Simulation summary

When MnGe4Te2 in P-3m1 is calculated with HSE06, the calculated band gap is 0.00 eV.

We ran PBEsol on MoIr2Cu in P4/mmm and found that its elastic constant C13 is 227.9 GPa, its elastic constant C33 is 360.2 GPa, its elastic constant C44 is 168.1 GPa, its Drude plasma energy (mean over directions) is 7.366 eV, its Drude plasma energy (in the basal plane) is 7.807 eV and its Drude plasma energy (along c) is 6.393 eV.

When Mn6O7F5 in P1 is calculated with HSE06, the sizes of the largest moments within atomic spheres (Mn) is 3.35 μB.

When HfZrCoIr in F-43m is calculated with r2SCAN, the nearest neighbours (Hf–Co) is 2.81 Å, the nearest neighbours (Hf–Ir) is 2.81 Å and the nearest neighbours (Zr–Co) is 2.81 Å.

We ran HSE06 on a (100)-oriented surface of Sr3V2O8 (strontium orthovanadate) in C2 (8.7 Å film) and found that its surface ionization energy is 6.87 eV.

When Na2Ba3(CN2)4 in P2_1/c is calculated with r2SCAN, the nearest neighbours (C–N) is 1.23 Å, the nearest neighbours (Na–N) is 2.43 Å and the nearest neighbours (Ba–N) is 2.69 Å.

We ran SCAN+rVV10 on the (10-10) WPt3 surface in P6_3/mmc (9.5 Å film) and found that its density of states within about 0.2 eV of the Fermi level is 0.702 states/eV per atom.

We ran r2SCAN on BiMg2AlO6 in R3 (remark: signs depend on the cell's orientation) and found that its piezoelectric strain coefficient (d11) is 0.2 pC/N, its piezoelectric strain coefficient (d14) is -0.2 pC/N, its piezoelectric strain coefficient (d15) is -2.6 pC/N, its piezoelectric strain coefficient (d22) is -0.6 pC/N, its piezoelectric strain coefficient (d31) is 0.8 pC/N and its piezoelectric strain coefficient (d33) is -1.1 pC/N.

We ran r2SCAN with HSE06's shift on amorphous Sb6Te70Se24 (remark: a learned potential made the glass) and found that its refractive index at 1550 nm is 4.591.

We ran r2SCAN on Cu3NbSe2S2 in Cmm2 and found that its largest longitudinal e is 0.15 C/m², its largest longitudinal d is 3.5 pC/N, its largest shear d is 6.4 pC/N, its size of hydrostatic d is 0.7 pC/N, its largest longitudinal g is 57.3 mV m/N and its largest thickness coupling k2 is 0.6 %.

When PtAu2F8 in P-1 is calculated with r2SCAN+rVV10, the bulk modulus is 46 GPa.

We ran PBE0 on BiTeCl (bismuth telluride chloride) in P6_3mc (on the r2SCAN+rVV10 structure) and found that its calculated least direct gap is 2.45 eV. Experiment gives BiTeCl (P63mc) a band gap of 0.7 eV (polar hexagonal layered, optical spectroscopy).

When Sr2IrNbO6 in C2/m is calculated with r2SCAN, the quadrupole coupling size (Nb) is 5.28 MHz and the highest NQR line (Nb) is 0.879 MHz.

When Ni5Ga in C2/m is calculated with r2SCAN, the resistivity times mean free path along worst axis is 9.17 ×10⁻¹⁶ Ω m² and the spin polarisation of current is 55 %.

We ran r2SCAN+rVV10 on La6FeBr10 in P41 and found that its electron mass (in the ab plane) is 7.7 m_e and its electron mass (along c) is 3.6 m_e.

When the (001) SrPtZn surface in Pnma (terminated by Zn over Pt) is calculated with r2SCAN, the tensile surface stress averaged over directions is 0.7 N/m.

When Ge at the Bi position (site 2 of 2) in Y3BiO6 in R-3 (1 in 4) is calculated with LDA, the net spin moment of the cell is 1 μB and the largest spin moment on one atom is 0.422 μB.

When the Ba 3d5/2 core level of 2H-BaNiO3 in P63/mmc is calculated with HSE06, the binding energy from the valence band top is 772.99 eV.

When Ti3IrRh2 in P4/mmm is calculated with vdW-DF-cx (remark: doubtful: it includes the strain energy of another functional's geometry), the formation energy is -0.81 eV/atom.

We ran r2SCAN on Li8Sm7Ge10 in Cmmm and found that its electrons per atom (filled shells, Sm 5d) is 2.2, its band centre from the Fermi level (filled shells, Sm 5d) is -2.06 eV, its electrons per atom (filled shells, Ge 4s) is 1.4, its band centre from the Fermi level (filled shells, Ge 4s) is -8.21 eV, its electrons per atom (filled shells, Ge 4p) is 3.2 and its band centre from the Fermi level (filled shells, Ge 4p) is -2.06 eV.

We ran r2SCAN on FeB-type YNi in Pnma and found that its states at the Fermi level per eV per atom of its element (Y 4d) is 0.76 and its states at the Fermi level per eV per atom of its element (Ni 3d) is 0.33.

We ran r2SCAN on TiTaMo in C2/m and found that its elastic constant (C44) is 63.3 GPa, its elastic constant (C55) is 79.0 GPa, its elastic constant (C66) is 79.7 GPa, its elastic constant (C15) is 2.4 GPa, its elastic constant (C25) is -3.9 GPa and its elastic constant (C35) is -2.7 GPa.

We ran SevenNet-0 (machine-learned potential) on Cs2RuCl2Br4 in I4/mmm (remark: doubtful: it relaxed to a cell whose proportions differ from the given one's by over 8%) and found that its shear modulus (Hill average) is 2.08 GPa, its Young's modulus (Hill average) is 5.76 GPa, its elastic constant C11 is 11.00 GPa, its elastic constant C12 is 5.55 GPa, its elastic constant C13 is 7.59 GPa and its elastic constant C33 is 12.07 GPa.

When Ca2RhCuIn in Imm2 is calculated with r2SCAN, the states at the Fermi level is 0.55 per eV per atom.